First-principles data

K3LuP2 (Ibam) by r2SCAN+rVV10 => barycentre of the filled part of the P 3p band referenced to the valence band edge Ev -1.01 eV
MnNiAl2 (P4/mmm) by DFT (r2SCAN) => bulk elastic modulus 126 GPa
Rb3Pu3TaSe8 (R-3m, No. 166) by r2SCAN+rVV10 => volume per atom 32.1 Å³ per atom
C14H20O6 (P-1, No. 2) by r2SCAN+rVV10 => hole mass 7° off the a-axis 1.7 m_0, mh* at 9° from [111] 11 m_0, mh* at 12° from [01−1] 25 m_0
MoIr2Al (P4/mmm, No. 123), with the lattice vectors of MoNi2Al by WC => density of states N(E) averaged over approximately EF ± 0.2 eV 0.328 states/eV per atom, average electron speed at the Fermi level 6.615 10⁵ m/s
MgAl2O4 (Cmcm), Te substituting for Al, 1 in 12 by hybrid DFT (HSE06) => calculated max. energy gap near EF 1.983 eV, calculated HOMO-LUMO energy gap ΔEHL 1.983 eV, total magnetic moment per cell 1 Bohr magnetons
Fr2BeTe2 (Ibam, No. 72) by r2SCAN+rVV10 => number of electrons in occupied 5s states per Te atom 1.7, barycentre of the filled part of the Te 5s band referenced to the valence band edge Ev -10.00 eV, number of electrons in occupied 5p states per Te atom 4.8, barycentre of the filled part of the Te 5p band referenced to the valence band edge Ev -1.34 eV
CuB2S4O16 (P-1, No. 2) by DFT (r2SCAN) => average on-site harmonic force constant for copper 197 N/m, average on-site harmonic force constant for boron 470 N/m, average on-site harmonic force constant for sulfur 1263 N/m, average on-site harmonic force constant for oxygen 418 N/m
LiGa (Fd-3m) by r2SCAN + SOC (remark: The undoped crystal's own electrons and holes change the coefficient by 10 μV/K or more up to 10²⁰ per cm³ at 300 K, up to 10²⁰ at 600 K and up to 10²⁰ at 900 K, and the second set's often at heavier doping and lower temperature too. Those values, of which some even have their sign reversed, hang on the overlap, and on giving electrons and holes the same relaxation time. r2SCAN can close a real gap. HSE06 gives these bands no gap) => Seebeck coefficient at zero doping and T = 300 K -10 μV K⁻¹, Seebeck coefficient at zero doping and T = 600 K -10 μV K⁻¹, Seebeck coefficient at zero doping and T = 900 K -11 μV K⁻¹
Ba2Mg4InGa3 (P-4m2, No. 115) by DFT (r2SCAN) => unscreened Drude plasma frequency ħω_p 4.42 eV, lowest of the three principal unscreened plasma energies 3.76 eV, lowest-energy plasmon 10.74 eV, opaque-surface solar absorptance α_sol 40 %, visible light transmittance of a 10 nm film 30 %, hyperbolic bandwidth 0.00 eV
V3NbN4 (I4/mmm, No. 139) by hybrid DFT (HSE06) => volume per atom 9.0 Å³ per atom
ordered VSi0.75Ge0.25 (R3, No. 146) by PET-OMAD-S (machine-learned potential) => volume per atom 13.2 Å³ per atom
L12 ZrPt3 by DFT (r2SCAN) => volume per atom 16.3 Å³ per atom; vs observed: volume 15.88 Å³/atom (diffraction)
MgBePb2As4 (I-4) by DFT (PBEsol) => formation enthalpy -0.03 eV atom⁻¹
Ta4VW (Pmma) by DFT (LDA) => density of states N(E) averaged over approximately EF ± 0.4 eV 1.237 states/eV per atom
Hf4CuSi (P4/mcc) by DFT (r2SCAN) => average QTAIM charge of Hf 0.78 e, average QTAIM charge of Cu -1.42 e, average QTAIM charge of Si -1.69 e